Computed values

r²SCAN with HSE06 band edges gives the point defect V_K in K2Na4Be2O5 (space group P4_2/mnm) (remark: further charges may be stable) a free-to-bound emission linewidth at room temperature (electron capture in charge state 0) of 0.68 eV.

PET-OMat-S (machine-learned potential) gives Sr5Pt2Sn (space group I4/mcm) a G_Hill of 16.45 GPa, a VRH Young's modulus of 42.05 GPa, an elastic stiffness coefficient c11 of 52.35 GPa, an elastic stiffness coefficient c12 of 25.60 GPa, an elastic stiffness coefficient c13 of 22.58 GPa and an elastic stiffness coefficient c33 of 40.91 GPa.

r²SCAN+rVV10 gives a freestanding sheet of ScOCl (space group Pmmn) (2 layers) a surface EA of 3.88 eV.

HSE06 + spin-orbit coupling predicts that hole transport in CuPN2 (space group I-42d) has a S (600 K, doping 1e+18 cm⁻³) of 848 μV/K, a S (600 K, doping 1e+19 cm⁻³) of 649 μV/K, a S (600 K, doping 1e+20 cm⁻³) of 451 μV/K and a S (600 K, doping 1e+21 cm⁻³) of 258 μV/K.

r²SCAN gives Sc5CuAg4 (space group P4/mmm) a 450 nm reflectance of 37 %, a 550 nm reflectance of 33 %, a 633 nm reflectance of 44 % and a 650 nm reflectance of 47 %.

PET-OMat-S (machine-learned potential) gives AgNiIn2Bi2 (space group F222) a lowest zone-center optical phonon frequency (negative if imaginary) of 26.99 cm^-1.

r²SCAN gives Ca4Mg5V6O24(100) (space group I4_122) a surface energy γ of 1.05 J m-2.

r²SCAN gives InTiNbO6 (space group P-31c) an E_above_hull of 43 meV/atom, a crystal binding energy relative to isolated atoms of 6.13 eV per atom and a mass density of 5.58 g/cm³.

r²SCANh gives MnO2 (space group I4/m) a maximum atomic magnetic moment μ_max of 2.53 μ_B, a J_s of 0.00 T and an E(lowest non-FM order) − E(FM) of -30 meV per magnetic atom. As measured, MnO2 (rutile, P42/mnm) has an ordered moment of 2.34 μB (for Mn, neutron scattering).

DFT-LDA predicts that the point defect Hf_Sc (12-fold site) in Sc4O (space group Pm-3m) (1 in 32) has a mean density of states in a window of roughly ±0.4 eV centred on E_F of 1.382 states/eV per atom.

r²SCAN+D3(BJ) predicts that Y4RuCu2Zn (space group R-3m) (remark: doubtful: it includes the strain energy of another functional's geometry) has a formation energy from the elements of -0.32 eV per atom.

r²SCAN predicts that NiAs-type AlP (space group P63/mmc) has a u_rms,∥c(Al, 298 K) of 0.082 Å, a u_rms,⊥c(Al, 298 K) of 0.092 Å, a u_rms,∥c(P, 298 K) of 0.083 Å and a u_rms,⊥c(P, 298 K) of 0.073 Å.

r²SCAN+rVV10 with HSE06 band edges predicts that the point defect Cl_O in L-SbOF (in the growth that favours it most) (remark: further charges may be stable) has a defect formation energy of the 0 charge state for E_F at the valence band edge of 2.59 eV and a defect formation energy of the -1 charge state for E_F at the valence band edge of 5.53 eV.

r²SCAN+U shifted to the HSE06 gap gives KCdCrF6 (space group P-31c) a static refractive index n(0) of 1.45, an optical dielectric constant of 2.10, a real refractive index (589 nm) of 1.46, a long-wavelength birefringence of 0.028, an optical anisotropy Δn (589 nm) of 0.030 and an Abbe coefficient of 69.

r²SCAN+rVV10 predicts that Cs2Hg2ThS5 (space group P2/c) has an E_above_hull of 5 meV/atom, a crystal binding energy relative to isolated atoms of 3.78 eV per atom, a mass density of 5.76 g/cm³ and a formation energy per atom including spin-orbit coupling of -1.310 eV per atom.

r²SCAN gives Nb9O21(PO4) (space group I-4) an electron effective mass in the ab plane of 2.6 m_e and an electron effective mass m_e* along the c direction of 0.79 m_e.

r²SCAN predicts that Cr5B3 (space group I4/mcm) (at 300 K) has a cubic-to-harmonic force ratio in percent at classical thermal displacements of 11, a percentage share of four-phonon interactions in the scattering of heat-conducting phonons of 4 and a percentage contribution of tunneling to thermal conductivity of 1.

r²SCAN+rVV10 predicts that Nb2PdSe6 (space group C2/m) has an imaginary part of the interband dielectric function at 0.5 eV of 21, an imaginary part of the interband dielectric function at 0.75 eV of 7.9, an imaginary part of the interband dielectric function at 1 eV of 6.1, an imaginary part of the interband dielectric function at 1.25 eV of 6.8, an imaginary part of the interband dielectric function at 1.5 eV of 6.5 and an imaginary part of the interband dielectric function at 2 eV of 10.

PET-OMat-S (machine-learned potential) predicts that Ba4MnZn3Ge4 (space group I-42m) has a G_Hill of 19.53 GPa, a VRH Young's modulus of 49.01 GPa, an elastic stiffness coefficient c11 of 71.98 GPa, an elastic stiffness coefficient c12 of 11.38 GPa, an elastic stiffness coefficient c13 of 21.79 GPa and an elastic stiffness coefficient c33 of 47.84 GPa.

r²SCAN predicts that K2YHfS4 (space group P2/m) has a real part of the dielectric function at 633 nm of 4.0 and an ε_2 at 633 nm of 0.22.

r²SCAN gives LaCuZnP2 (space group P3m1) (at 600 K) a median group velocity of heat-carrying phonons along the direction of lowest thermal conductivity of 1.9 km/s and a median relaxation time τ of the heat carriers in the most thermally resistive direction of 6.4 ps.

PET-OMat-S (machine-learned potential) gives AsTe2 (space group C2/m) (+4.5% shear strain between [001] and [010]) a lowest zone-center optical phonon frequency (negative if imaginary) of -36.01 cm^-1.

r²SCAN predicts that AgAuSe (space group C2/m) has a formation energy from the elements of -0.12 eV per atom.

r²SCAN+rVV10 gives amorphous Ge44As24Se32 (remark: a learned potential made the glass) a ρ of 4.85 g/cm³.